- hcp Sc (space group P63/mmc): vdW-DF-cx effective isotropic shear modulus μ 34.0 GPa, polycrystalline Young's modulus E 85.1 GPa, Poisson's ratio of a randomly oriented polycrystal 0.251, C11 106 GPa, C12 39.1 GPa, C13 29.3 GPa [expt.: shear modulus 29.4 GPa (298 K), Young's modulus 74.4 GPa (CRC handbook value), Poisson's ratio 0.279 (polycrystal, 295 K), C11 95 GPa, C12 45.7 GPa (α, close-packed hexagonal, single crystal, 300 K), C13 29.4 GPa (295 K, measured values compiled by Hearmon)]
- Lu2O3 (space group Ia-3): BEEF-vdW effective isotropic shear modulus μ 68.7 GPa, polycrystalline Young's modulus E 178 GPa, Poisson's ratio of a randomly oriented polycrystal 0.295, C11 224 GPa, C12 106 GPa, C13 106 GPa [expt.: shear modulus 69.31 GPa (Mn2O3 type, polycrystal, 293 K, 96% dense, resonance), Young's modulus 204 GPa, Poisson's ratio 0.287 (Mn2O3 type, polycrystal, 293 K, 96% dense, resonance)]
- CeVO4 (cerium vanadate) (space group I41/amd, No. 141): RPBE effective isotropic shear modulus μ 36.5 GPa, polycrystalline Young's modulus E 95.0 GPa, Poisson's ratio of a randomly oriented polycrystal 0.302, C11 141 GPa, C12 14.6 GPa, C13 52.8 GPa
- monoclinic indium tantalate: PBE+D3 effective isotropic shear modulus μ 69.4 GPa, polycrystalline Young's modulus E 184 GPa, Poisson's ratio of a randomly oriented polycrystal 0.323, C11 248 GPa, C12 144 GPa, C13 142 GPa
- Bi2ZnB2O7 (bismuth zinc oxyborate) (space group Pba2, No. 32): DFT (r2SCAN) effective isotropic shear modulus μ 49.1 GPa, polycrystalline Young's modulus E 127 GPa, Poisson's ratio of a randomly oriented polycrystal 0.294, C11 174 GPa, C12 65.5 GPa, C13 72.5 GPa
- NaTl-type InLi: DFT (r2SCAN) effective isotropic shear modulus μ 19.8 GPa, polycrystalline Young's modulus E 50.9 GPa, Poisson's ratio of a randomly oriented polycrystal 0.285, C11 49.3 GPa, C12 34.6 GPa, C13 34.6 GPa [expt.: C11 55.89 GPa (single crystal, 293 K, ultrasonic), C12 41.69 GPa (single crystal, 293 K, ultrasonic)]
- rutile tin dioxide (space group P42/mnm, No. 136): rVV10 effective isotropic shear modulus μ 80.5 GPa, polycrystalline Young's modulus E 209 GPa, Poisson's ratio of a randomly oriented polycrystal 0.297, C11 207 GPa, C12 148 GPa, C13 125 GPa [expt.: shear modulus 101.8 GPa (rutile), Young's modulus 230 GPa (typical, dense ceramic), Poisson's ratio 0.29 (298 K), C11 261.7 GPa (cassiterite (rutile structure), 298 K), C12 177.2 GPa (cassiterite (rutile structure), 298 K), C13 155.5 GPa (cassiterite (rutile structure), 298 K)]
- Ti2CS (space group P63/mmc): BLYP effective isotropic shear modulus μ 118 GPa, polycrystalline Young's modulus E 284 GPa, Poisson's ratio of a randomly oriented polycrystal 0.206, C11 302 GPa, C12 87.9 GPa, C13 86.7 GPa [expt.: shear modulus 128 GPa (hexagonal MAX phase, polycrystal, 298 K, sound velocities), Young's modulus 292 GPa (hexagonal MAX phase, polycrystal, 298 K, sound velocities), Poisson's ratio 0.16 (ultrasonic pulse-echo sound velocities)]
- IrNb (space group P4/mmm, No. 123): vdW-DF-cx effective isotropic shear modulus μ 115 GPa, polycrystalline Young's modulus E 303 GPa, Poisson's ratio of a randomly oriented polycrystal 0.320, C11 470 GPa, C12 146 GPa, C13 208 GPa [expt.: Young's modulus 268 GPa (L1_0)]
- rock-salt YbSe (space group Fm-3m): AM05 effective isotropic shear modulus μ 43.6 GPa, polycrystalline Young's modulus E 104 GPa, Poisson's ratio of a randomly oriented polycrystal 0.195, C11 154 GPa, C12 8.7 GPa, C13 8.7 GPa
- chromite (FeCr2O4): r2SCAN+D3 (remark: D3 may have made this false) effective isotropic shear modulus μ 63.5 GPa, polycrystalline Young's modulus E 172 GPa, Poisson's ratio of a randomly oriented polycrystal 0.356, C11 259 GPa, C12 169 GPa, C13 169 GPa [expt.: shear modulus 104.9 GPa (chromite, spinel, single crystal, 298 K), C11 322 GPa (chromite, spinel, single crystal, 298 K), C12 143.7 GPa (chromite, single crystal, 298 K)]
- monoclinic lanthanum phosphate: BLYP effective isotropic shear modulus μ 44.1 GPa, polycrystalline Young's modulus E 115 GPa, Poisson's ratio of a randomly oriented polycrystal 0.301, C11 207 GPa, C12 66.8 GPa, C13 65.8 GPa [expt.: shear modulus 51 GPa (polycrystal), Young's modulus 133 GPa (monazite), Poisson's ratio 0.28 (monazite)]
- TlCl (space group Pm-3m): vdW-DF2 effective isotropic shear modulus μ 8.19 GPa, polycrystalline Young's modulus E 22.0 GPa, Poisson's ratio of a randomly oriented polycrystal 0.344, C11 41.5 GPa, C12 14.5 GPa, C13 14.5 GPa [expt.: shear modulus 9.24 GPa (CsCl type, 300 K, Hill average from single-crystal constants, ultrasonic pulse), Young's modulus 25 GPa, Poisson's ratio 0.324 (CsCl type, 298 K, Hill average from single-crystal constants, ultrasonic pulse), C11 40.3 GPa (cubic, single crystal, 298 K), C12 15.37 GPa (cubic, single crystal, 298 K)]
- BeAlSiO4(OH) (space group P21/c): hybrid DFT (HSE06) effective isotropic shear modulus μ 99.8 GPa, polycrystalline Young's modulus E 247 GPa, Poisson's ratio of a randomly oriented polycrystal 0.238, C11 292 GPa, C12 86.3 GPa, C13 104 GPa
- orthorhombic indium vanadate: DFT-PBEsol effective isotropic shear modulus μ 42.0 GPa, polycrystalline Young's modulus E 108 GPa, Poisson's ratio of a randomly oriented polycrystal 0.281, C11 201 GPa, C12 64.5 GPa, C13 73.2 GPa
- SrIn2As2 (space group P63/mmc): MS2 effective isotropic shear modulus μ 31.2 GPa, polycrystalline Young's modulus E 77.3 GPa, Poisson's ratio of a randomly oriented polycrystal 0.240, C11 93.1 GPa, C12 26.4 GPa, C13 28.7 GPa